Laboratory data

According to lab measurements, TmH2 (fluorite, Fm-3m, Z = 4, 298 K) has a unit cell volume of 132 Å³.
According to lab measurements, Ba2PCl (anti-α-NaFeO2 type, R-3m, hexagonal axes, Z = 3) has a unit cell volume of 421.6 Å³.
According to lab measurements, TbScO3 (orthorhombic perovskite, Pnma, 20 atoms per cell, Pnma setting, powder X-ray diffraction) has a unit cell volume of 247.8 Å³.
In the laboratory, NbBO4 (zircon type, I41/amd, 24 atoms per cell) shows a unit cell volume of 211.5 Å³.
According to lab measurements, NbCoSn (F-43m, Z = 4, diffraction) has a unit cell volume of 210.9 Å³.
According to lab measurements, Li2LaTa2O7 (I4/mmm, Z = 2, diffraction) has a unit cell volume of 294.1 Å³.
According to lab measurements, FeAl2O4 (spinel, Fd-3m, Z = 8) has a unit cell volume of 538.6 Å³.
In the laboratory, SrH2 (Pnma, Z = 4, diffraction) shows a unit cell volume of 181.1 Å³.
According to lab measurements, MnP (Pnma, 8 atoms per cell, diffraction) has a unit cell volume of 98.16 Å³.
In the laboratory, LuBi2IO4 (P4/mmm, 8 atoms per cell, powder X-ray diffraction) shows a unit cell volume of 143.1 Å³.
In the laboratory, PuNi2 (Fd-3m, 24 atoms per cell, diffraction) shows a unit cell volume of 367.1 Å³.
According to lab measurements, BiH36C6I6N6Cl3 (Cmme, 232 atoms per cell, 100 K, diffraction) has a unit cell volume of 3261 Å³.
In the laboratory, LiCoO2 (O3 layered alpha-NaFeO2 type, R-3m, hexagonal axes, Z = 3, 295 K, hexagonal setting, powder neutron diffraction) shows a unit cell volume of 96.66 Å³.
In the laboratory, CaAgAs (P-62m, Z = 3, diffraction) shows a unit cell volume of 191.9 Å³.
According to lab measurements, CaIn2Au (Cmcm, Z = 4, diffraction) has a unit cell volume of 372.6 Å³.
According to lab measurements, Lu2C3 (Pu2C3 type, I-43d, 40 atoms per cell, prepared at 70 kbar, 1300 C, X-ray diffraction) has a unit cell volume of 518.8 Å³.